Within r²SCAN, Ni20Ga3B6 in Fm-3m is found to have a ΔVZP/V_static of 0.67 % of volume, a volume V at T = 300 K of 9.82 Å3/atom, a crystal density (300 K) of 8.45 g/cm3, a bulk modulus K0 in the static approximation of 236 GPa, a bulk modulus of elasticity at 0 K of 230 GPa and a bulk modulus of elasticity at 300 K of 225 GPa.

Within r²SCAN, YNi5 in P6/mmm is found to have a ΔVZP/V_static of 0.47 % of volume, a volume V at T = 300 K of 13.39 Å3/atom, a crystal density (300 K) of 7.90 g/cm3, a bulk modulus K0 in the static approximation of 162 GPa, a bulk modulus of elasticity at 0 K of 160 GPa and a bulk modulus of elasticity at 300 K of 156 GPa. In the lab, it shows a volume of 13.65 Å³/atom (diffraction) and a density of 7.76 g/cm³ (CaCu5 type, X-ray density from lattice constants).